First-principles data

When Sc5CSe4 [I4/m] is calculated with DFT (r2SCAN) (remark: metallic, and in good metals electrons carry most of the heat), the bulk over shear modulus is 1.46, the longitudinal sound speed is 5.60 km/s, the transverse sound speed is 3.35 km/s, the mean sound speed is 3.71 km/s, the Debye temperature is 414 K and the minimum lattice thermal conductivity is 0.96 W/(m K). When monoclinic MoSrBa2O6 [C2/m] is calculated with r²SCAN with spin–orbit coupling, the valence spin splitting is 0.00 meV, the valence spin splitting coefficient α is 0.00 eV Å, the conduction spin splitting is 0.00 meV and the conduction spin splitting coefficient α is 0.00 eV Å. When orthorhombic MnMgSrO3 [Imm2] is calculated with r²SCAN+U, the largest atomic moment is 4.01 μB, the magnetisation is 0.00 T and the lead of parallel spins over the best other order is -85 meV per magnetic atom. When hexagonal Y10Ge3Sb3(10-11) [P-62m] (outermost layer half a plane of Y, subsurface Sb) is calculated with DFT (r2SCAN), the work function is 3.13 eV. We ran r²SCAN+U on triclinic NbMnBiO5 [P-1] and found that its field gradient Vzz (Bi) is -74.2 ×10²¹ V/m², its field gradient's asymmetry (Bi) is 0.26, its quadrupole coupling size (Bi) is 757 MHz, its highest NQR line (Bi) is 125 MHz, its field gradient Vzz (Mn) is 2.02 ×10²¹ V/m² and its field gradient's asymmetry (Mn) is 0.08. When a Zr-on-Sn antisite in orthorhombic SnZrS3 [Pnma] (at the allowed chemical potentials that minimize its formation energy) is calculated with r²SCAN+rVV10 with HSE06 band edges (remark: further charges may be stable), the formation energy with Fermi level at valence band top (charge +2) is -0.41 eV and the formation energy with Fermi level at valence band top (charge +1) is 0.59 eV. When C22H26Br2N2O2 [P-1] is calculated with r²SCAN+rVV10 shifted to the HSE06 gap, the refractive index at 589 nm (at 32° from c) is 1.59, the refractive index at 589 nm (at 27° from a) is 1.87 and the refractive index at 589 nm (at 58° from c) is 2.06. When LaSc2LuO6 [P3m1] is calculated with MACE-MPA-0 (machine-learned potential) (remark: doubtful: the cell is unstable against strain in DFT), the elastic constant C11 is 201.2 GPa, the elastic constant C12 is 138.4 GPa, the elastic constant C13 is 89.31 GPa, the elastic constant C33 is 149.8 GPa and the elastic constant C44 is 70.86 GPa. When Y3HfAl8 [P3m1] is calculated with DFT (r2SCAN), the interband ε2 (3 eV) is 20 and the interband ε2 (5 eV) is 8.6. We ran DFT (r2SCAN) on scheelite-type LuVO4 [I41/a] (+3% uniaxial strain along [110]) and found that its median energy of the optical transitions is 6.775 eV, its energy relative to the unstrained cell is 5.249 meV/atom and its uniaxial stress, positive in tension is 5.128 GPa. We ran r²SCAN+rVV10 on rhombohedral La3SrBa4Te8 [R-3m] and found that its quadrupole coupling size (La) is 3.36 MHz and its highest NQR line (La) is 0.718 MHz. When triclinic Ca2MgMn2O8·2H2O [P-1] is calculated with r²SCAN+U, the formation energy is -1.97 eV per atom. When monoclinic Zr4Y2O11 [C2/m] is calculated with DFT (r2SCAN), the formation energy is -3.78 eV per atom. We ran DFT (r2SCAN) on gittinsite (ZrCaSi2O7) and found that its isochoric specific heat at 298 K is 0.617 J/(g K). When tetragonal MnOF [P4_12_12] is calculated with r²SCAN+U, the magnetic moment is 1.33 μB per atom. We ran DFT (r2SCAN) on hexagonal Li3Sb and found that its gap slope with pressure is -54.4 meV/GPa, its computed gap slope with log volume is 1.60 eV and its hydrostatic bulk modulus is 29.5 GPa. We ran r²SCAN+rVV10 on rhombohedral CuLaPCl [R-3m] and found that its energy above hull is 55 meV/atom, its cohesive energy is 4.87 eV/atom and its density is 4.92 g/cm³. When trigonal NbTaPbO6 [P-31c] is calculated with DFT (r2SCAN), the electron mass (in the ab plane) is 1.4 m_e and the electron mass (along c) is 1.0 m_e. When WNi14Ga [P4/mmm] is calculated with DFT (r2SCAN), the net spin moment (with spin-orbit coupling) is 6.03 μB per formula unit. We ran hybrid DFT (HSE06) on K2CoF2Br2 [C2/m] (+2% biaxial strain in the (001) plane) and found that its magnetic moment is 0.43 μB per atom. When tetragonal Ir8Nb [I4/mmm] is calculated with MACE-MPA-0 (machine-learned potential), the bulk modulus is 378 GPa. As measured, PtCo (P4/mmm) has an ordered moment of 1.7 μB (for Co, on a powder). We ran DFT (PBEsol) on L10 PtCo and found that its density of states within about 0.2 eV of the Fermi level is 1.093 states/eV per atom, its mean Fermi velocity is 3.960 10⁵ m/s, its spin polarisation near the Fermi level is -61.43 % and its largest spin moment on one atom is 1.864 μB. We ran r²SCAN+rVV10 on Hf0.83Ti0.09Zr0.08Ox glass (remark: a learned potential made the glass) and found that its mean Born charge (Hf) is 5.04 e, its mean Born charge (O) is -2.51 e, its mean Born charge (Ti) is 4.77 e and its mean Born charge (Zr) is 5.20 e. We ran hybrid DFT (HSE06) on monoclinic HgMgS2 [Cm] and found that its electronic permittivity is 5.28, its refractive index is 2.30, its birefringence is 0.057, its reflectance below the gap is 0.155 and its electronic polarisability is 13.6 Å³ per formula unit.